First-principles data

| formula | space group | case | method | remark | result | observed |
|---|---|---|---|---|---|---|
| K3ScNb2O8 | P-3m1 | - | r2SCAN meta-GGA | - | lowest optical phonon frequency 20 cm-1; wavenumber span over which the real part of the dielectric function ε1 is negative, within 770 to 1250 cm⁻¹ 62.3 cm-1 | - |
| Sm(NO3)3·6H2O | P-1 | - | r2SCAN+rVV10 | - | N 2p electron count per atom (filled states) 1.8; occupied N 2p band center relative to the valence band maximum -7.61 eV; H 1s electron count per atom (filled states) 0.4; occupied H 1s band center relative to the valence band maximum -6.60 eV; Sm 5d electron count per atom (filled states) 1.1; occupied Sm 5d band center relative to the valence band maximum -3.56 eV | - |
| CeScNi2Ge2 | P-3m1 | - | r2SCAN meta-GGA | - | Ce 5d electron count per atom (filled states) 2.2; centroid of the occupied Ce 5d PDOS (EF = 0) -2.30 eV; Ce 4f electron count per atom (filled states) 1.1; centroid of the occupied Ce 4f PDOS (EF = 0) -0.34 eV; Sc 3d electron count per atom (filled states) 1.9; centroid of the occupied Sc 3d PDOS (EF = 0) -2.37 eV | - |
| Co2MoSi3 | R3m | Si-site Al (site 1 of 3), 1 in 12 | DFT (PBEsol) | - | calculated energy gap between occupied and unoccupied states 0.000 eV | - |
| ScSBr | C2/m | - | HSE06+BSE | - | binding energy Eb of the lowest-energy direct exciton 1.085 eV; E_opt (first bright exciton) 2.689 eV; BSE refractive index at 589 nm 2.399 | - |
| ZnAl2Se3S | Cm | - | PET-OMat-S (machine-learned potential) | - | bulk modulus B 46 GPa | - |
| ZrMoSe2Te2 | P3m1 | - | SCAN+rVV10 | - | E_f -0.7 eV/atom | - |
| double perovskite Sr2InIrO6 | - | - | r2SCAN meta-GGA | - | B/G ratio 2.53; longitudinal wave velocity 5.75 km s⁻¹; shear sound velocity 2.92 km s⁻¹; vm 3.28 km s⁻¹; Debye temperature 413 K; κ_min 1.2 W/(m·K) | - |
| WC | Pm-3m | - | r2SCAN meta-GGA | - | crystallographic density Dx 13.13 g/cm³; E_compound − E_competing phases 865 meV per atom; cohesive energy 7.10 eV/atom; electronic DOS g(EF) 0.62 per eV per atom | WC (P-6m2): density = 15.5 g/cm³ (ceramic, true specific gravity); WC (hexagonal, P-6m2): cohesive energy = 8.31 eV per atom (atomization energy from thermochemical data at 298 K) |
| CaPdPtGe2 | I-4m2 | (100)-oriented surface, 8.6 Å film | DFT-LDA | doubtful: it includes the strain energy of another functional's geometry | γ_surf 1.1 J m⁻² | - |
| Ca2PdP2 | C2/m | - | r2SCAN meta-GGA | - | Ca 3d partial density of states at the Fermi level per eV per Ca atom 0.23; Pd 4d partial density of states at the Fermi level per eV per Pd atom 0.055; P 3p partial density of states at the Fermi level per eV per P atom 0.13 | - |
| C-type scandia | - | - | HSE06 hybrid DFT | - | E_f -3.7 eV/atom | formation enthalpy = -1909 kJ/mol (cubic) |
| MnP-type NiSi | Pnma | - | DFT-LDA | - | V/N 12 Å3/atom | volume = 12.10 Å³/atom (diffraction) |
| D019 Co3Pt | - | - | r2SCAN+rVV10 | - | V/N 12 Å3/atom | - |
| Mg2ScWO6 | P1 | - | r2SCAN+U and HSE06 | signs depend on the cell's orientation | d31 0.1 pC/N; d32 -1.4 pC/N; d33 0.4 pC/N; d34 1.2 pC/N; d35 3.4 pC/N; d36 -3.2 pC/N | - |
| ZnAlAsS | R3m | Al-site Mg | r2SCAN with HSE06 band edges | - | number of unpaired electrons (q = 0) 1; number of unpaired electrons (q = -1) 0.00 | - |
| La3RuAg | P-1 | - | r2SCAN meta-GGA | - | mean Bader charge on lanthanum atoms 1.01 e; mean Bader charge on ruthenium atoms -1.71 e; mean Bader charge on silver atoms -1.33 e | - |
| Ag3Cu4 | I4/mmm | -3% biaxial strain in the (001) plane, other dimensions held | DFT (PBEsol) | - | density of states within about 0.2 eV of the Fermi energy 0.281 states/eV per atom; elastic strain energy 24.74 meV per atom; average in-plane normal stress (+ tensile, − compressive) -10.21 GPa | - |
| Ga2B2N3Sb | R3m | - | rev-vdW-DF2 | - | calculated band gap 0.0 eV | - |
| YZnGe | P63/mmc | - | revTPSS | - | V/N 20 Å3/atom | - |
| GST124 | R3m | - | rVV10 | - | min. optical phonon freq. at Γ (imag. as negative) 31.55 cm-1 | - |
| Sc3RuC4 | Immm | (001)-oriented surface | r2SCAN meta-GGA | - | work function Φ 2.2 eV | - |
| bixbyite indium(III) oxide | Ia-3 | O-site N | r2SCAN, against HSE06's band edges | - | classical energy barrier to non-radiative capture at the defect 0.51 eV; acceptor-related emission peak energy 1.25 eV | - |
| CaZr2TeO8 | Cmmm | - | DFT (PBEsol) | doubtful: two programs disagree under PBEsol | effective mass of electrons 0.69 m_e | - |